Simulation summary

compound & symmetry & system & observed & theory & result \\
\hline
Y$_2$HfO$_5$ & P2$_1$/c & - & - & r2SCAN & principal EFG component V$_{zz}$ at the Hf site 36.8 ×10²¹ V/m²; EFG asymmetry parameter η at the Hf site 0.74; Hf quadrupolar coupling magnitude 2996 MHz; highest-frequency Hf NQR line 604 MHz \\
MgRhAs & P$\bar{6}$2m & - & - & r2SCAN & lightness (L*) 71; a* (CIELAB colour) 7; b* coordinate in CIELAB colour space 4; CIELAB chroma C* 9 \\
Y$_3$Ru$_3$Zn$_8$ & Immm & - & - & r2SCAN & Fermi-level DOS projected onto Y 4d orbitals (per eV per Y atom) 0.72; Fermi-level DOS projected onto Ru 4d orbitals (per eV per Ru atom) 0.81; Fermi-level DOS projected onto Zn 3d orbitals (per eV per Zn atom) 0.012 \\
MgCd3Te4 & I-42m & - & - & GW (G0W0@r2SCAN) & theoretical bandgap 2.36 eV \\
C32H34B2N4O4 & P-1 & - & - & r2SCAN+rVV10 & hole effective mass m$_h$* at 3° from [001] 3.4 m0; hole mass 16° off the a-axis 14 m0 \\
Ni$_8$Al$_2$P & Immm & - & - & r2SCAN & theoretical bandgap 0.00 eV \\
KYbBr3 & Pm-3m & +0.75% biaxial strain in the (111) plane & - & r2SCAN & volume per atom 35.3 Å3/atom \\
YScSbSe & R3m & - & - & r2SCAN+rVV10 & principal EFG component V$_{zz}$ at the Y site -2.18 ×10²¹ V/m²; EFG asymmetry parameter η at the Y site 0.00; principal EFG component V$_{zz}$ at the Sc site -0.79 ×10²¹ V/m²; EFG asymmetry parameter η at the Sc site 0.00; Sc quadrupolar coupling magnitude 4.20 MHz; highest-frequency Sc NQR line 0.900 MHz \\
ZnGa$_3$AsTe$_4$ & P1 & - & - & HSE06 & theoretical bandgap 1.52 eV \\
TiVO$_4$ & C222$_1$ & - & - & HSE06 & optical dielectric constant 5.99; refractive index 2.45; birefringence 0.259; below-gap reflectance 0.176; electronic part of the polarisability (α$_{el}$) 10.1 Å³ per formula unit \\
ZrS$_2$ & P6$_3$mc & - & - & r2SCAN+D3(BJ) & wavenumber of the lowest-lying optical phonon at the Brillouin zone centre (negative if imaginary) 24.10 cm-1 \\
ZnIn$_3$PSe$_4$ & P1 & - & - & PET-MAD-S 1.6 (machine-learned potential) & Debye temperature derived from elastic moduli 224.0 K \\
CdI$_2$ & P$\bar{3}$m1 & - & CdI2 (4-layer polytype, P-3m1): smallest direct gap 3.6 eV (film, 150 nm, 295 K, optical absorption), band gap 3.1 eV (film, 150 nm, 295 K, optical absorption) & HSE06 & theoretical smallest direct gap 3.35 eV; theoretical E$_g$^SOC 2.85 eV; theoretical spin-orbit-corrected direct band-gap energy 3.10 eV \\
Zr$_3$Ni$_4$Ge$_4$ & Immm & - & - & r2SCAN & unscreened Drude plasma frequency ħω_p 1.95 eV; lowest unscreened intraband plasma energy over electric-field directions 1.07 eV; lowest plasmon excitation energy 18.39 eV; solar absorptance α$_s$ (opaque) 48 %; visible light transmittance of a 10 nm film 23 %; spectral width of the hyperbolic regime 0.00 eV \\
CuMn$_2$Cl$_6$ & C2/m & - & - & r2SCAN+U+rVV10 & mean sphere-integrated spin moment per Cu atom 0.50 μ_B; mean sphere-integrated spin moment per Mn atom 4.40 μ_B \\
ZrTaOs & Imma & - & - & r2SCAN & interband contribution to ε$_2$ at 3 eV 18; interband contribution to ε$_2$ at 5 eV 13 \\